{"formula": "Cu₂P₂Th", "sg": "P3̄m1, No. 164", "xc": "r²SCAN+rVV10", "mass density [g/cm³]": 7.82, "decomposition energy (negative if stable) [meV atom⁻¹]": 37, "atomization energy per atom [eV/atom]": 5.21}
{"formula": "FeHf₂In", "sg": "P4/mmm, No. 123", "xc": "r²SCAN", "μ_0M [T]": 0.15, "spin polarization of the density of states at the Fermi level [%]": 36}
{"formula": "GeInTe₃", "sg": "R3̄, No. 148", "xc": "HSEsol", "computed VBM–CBM gap [eV]": 1.14}
{"formula": "Ba₃Hf₂O₉Ti (101̄2) surface", "sg": "P3̄m1, No. 164", "case": "half a plane of O termination above Ba₃Hf₂TiO₃", "xc": "r²SCAN", "out-of-plane displacement of outer oxygen atoms (positive away from the slab centre) [angstrom]": -0.34}
{"formula": "S₅Ta₃", "sg": "P1, No. 1", "xc": "r²SCAN", "stiffness coefficient c11 [GPa]": 233, "stiffness coefficient c12 [GPa]": 51.1, "stiffness coefficient c13 [GPa]": 58.7, "stiffness coefficient c22 [GPa]": 153, "stiffness coefficient c23 [GPa]": 52.1, "stiffness coefficient c33 [GPa]": 205}
{"formula": "Ba₃Ge₅", "sg": "Cmcm, No. 63", "xc": "r²SCAN", "temperature coefficient of resistivity at 300 K [% per K]": 0.35, "77 K resistivity [μΩ-cm]": 22, "electrical resistivity ρ at 300 K of a 8 nm wire oriented along the most favourable of the three axes [μΩ-cm]": 130, "300 K current-weighted mean free path of conduction electrons [nm]": 3.1, "transport relaxation time τ_tr (Drude model, 300 K) [fs]": 8.2, "electron thermal conductivity k_e at 300 K (WF law) [W m-1 K-1]": 6.1}
{"formula": "BaO₃Sn₂ (010) surface", "sg": "C2/c, No. 15", "case": "2 Sn termination above 2 O, from the bulk band edges", "xc": "r²SCAN", "surface IP [eV]": 3.83}
{"formula": "BiPtTe", "sg": "P3m1, No. 156", "experiment": "BiPtTe (pyrite type): band gap 0 eV (a metal, no gap)", "xc": "r²SCAN+rVV10", "computed VBM–CBM gap [eV]": 0.00}
{"formula": "Mn1.5Ca0.5SiO4", "sg": "Pnma", "case": "random alloy", "xc": "r²SCAN+U", "mass density [g/cm³]": 3.81}
{"formula": "Fm-3m Al(100) on Fm-3m MgO(100)", "xc": "r²SCAN+rVV10", "remark": "this method failed a lab check: work of separation", "work of separation W_sep [J m⁻²]": 0.55}
{"formula": "AsMnOSc", "sg": "P4/nmm, No. 129", "case": "moments alternating up-down-up-down", "xc": "r²SCAN", "remark": "doubtful: it includes the strain energy of another functional's geometry", "ΔE vs. the calculation with initially parallel spins [meV per Mn atom]": -410.1}
{"formula": "pyrite-type MgTe2", "sg": "Pa-3", "case": "Se on Te's site, in the growth that favours it most", "xc": "r²SCAN+rVV10 with HSE06 band edges", "E_form (E_F at midgap) [eV]": 0.47}
{"formula": "B₄HfTa₂", "sg": "Immm, No. 71", "xc": "r²SCAN", "shear modulus [GPa]": 237, "elastic modulus [GPa]": 556, "Poisson's coefficient ν": 0.17, "mass density [g/cm³]": 13, "bulk modulus (K) [GPa]": 284, "universal anisotropy index A^U": 0.12}
{"formula": "manganese cordierite Al₄Mn₂O₁₈Si₅", "xc": "r²SCAN+U", "E_f [eV/atom]": -3.08}
{"formula": "LiN₂Na", "sg": "Pnma, No. 62", "xc": "r²SCAN", "E_f [eV/atom]": -0.23}
{"formula": "indium antimony telluride", "sg": "I4/mmm, No. 139", "xc": "r²SCAN+rVV10", "average QTAIM atomic volume of In [Å^3]": 22.6, "average QTAIM atomic volume of Sb [Å^3]": 33.8, "average QTAIM atomic volume of Te [Å^3]": 35.6}
{"formula": "AsBaLi", "sg": "P6̄m2, No. 187", "case": "electron transport", "xc": "HSE06 + spin-orbit coupling", "maximum PF/τ at 300 K [×10¹⁰ W/(m K² s)]": 25, "maximum PF/τ at 600 K [×10¹⁰ W/(m K² s)]": 55, "maximum PF/τ at 900 K [×10¹⁰ W/(m K² s)]": 81}
{"formula": "CrLi₂MnSe₄", "sg": "P2/m, No. 10", "xc": "HSE06", "computed VBM–CBM gap [eV]": 0.00}
{"formula": "SnSi3", "sg": "P-6m2", "case": "+0.5% uniaxial strain along [0001]", "xc": "mBEEF", "V/N [Å3/atom]": 23.4}
{"formula": "B₃Ca₅FO₉", "sg": "Cm, No. 8", "experiment": "volume 12.59 Å³/atom (diffraction)", "xc": "r²SCAN", "V/N [Å3/atom]": 12.6}
{"formula": "C₁₀H₁₆N₄O₂", "sg": "P1̄, No. 2", "xc": "r²SCAN+rVV10", "hull distance [meV atom⁻¹]": 167, "atomization energy per atom [eV/atom]": 4.57, "mass density [g/cm³]": 1.46}
{"formula": "Mo₂Te₆W", "sg": "P3m1, No. 156", "xc": "r²SCAN", "remark": "signs depend on the cell's orientation", "nonlinear optical coefficient d22 [pm/V]": -6.90, "nonlinear optical coefficient d33 [pm/V]": -3.75, "nonlinear optical coefficient d31 [pm/V]": 1.10}
{"formula": "C-type lutetium sesquioxide", "experiment": "refractive index 1.927 (C, at 589 nm)", "xc": "r²SCANh, of the electrons alone, at long wavelengths", "refractive index anisotropy (Δn)": 0.000, "refractive index n": 1.924}
{"formula": "Y2Fe2Cl", "sg": "P63/mmc", "xc": "r²SCAN", "V/N [Å3/atom]": 20.7}